DFT results

HgCaO2 [R-3m] by r2SCAN+rVV10 => atomic volume 16.9 Å3/atom
V2CuO6 [P-1] by r²SCAN => atomic volume 12.3 Å3/atom
Ni5Mo [Cmmm] by r2SCAN+SOC => atomic volume 11.2 Å3/atom
TcAu7PbSb7F48 [P-1] by r2SCAN+rVV10 => atomic volume 14.7 Å3/atom
HfSi6 [Cmcm] by r²SCAN => atomic volume 19.2 Å3/atom
cubic YOF [F-43m] by r²SCAN => atomic volume 13.0 Å3/atom; vs observed: YOF (R-3m): volume = 13.10 Å³/atom (diffraction)
AlPrO3 [R-3c] by HSE06 => atomic volume 10.7 Å3/atom; vs observed: volume = 10.78 Å³/atom (diffraction)
PbAlAg4Sr2Ge2 [C2] by PBEsol => atomic volume 22.2 Å3/atom